First-principles data

compound, symmetry, system, theory, result, lab value
Li2MgSn, F-43m, -, HSE, calculated lowest direct bandgap 2.12 eV, -
CaC2, I4/mmm, -, GGA-PBEsol, atomic volume 15.5 A^3/atom, CaC2 (P-1): volume = 16.32 Å³/atom (diffraction)
AlB2-type B2Sc, -, -, r²SCAN, "mean density of states in a window of roughly ±0.2 eV centred on EF 0.281 states/eV per atom; average band velocity magnitude at EF 6.309 10⁵ m/s; direction-averaged Drude plasma frequency 5.589 eV; basal-plane Drude plasma energy ħω_p 5.711 eV; ħω_p,c 5.336 eV; ρ × λ (directional average) 10.53 10⁻¹⁶ Ω m²", -
Co3F15Sc2, "C2/m, monoclinic", -, GGA-PBEsol, atomic volume 15.0 A^3/atom, -
Ir2B, P63/mmc, -, r²SCAN, atomic volume 11.8 A^3/atom, -
Na2GeS3, P21/c, -, r²SCAN, calculated lowest direct bandgap 3.05 eV, -
Br2KRb, "P4/mmm, tetragonal", -, GGA-PBEsol, atomic volume 37.9 A^3/atom, -
AlB2N2P, "I-4m2, tetragonal", -1.2% biaxial strain in the (001) plane, GGA-PBE, atomic volume 9.3 A^3/atom, -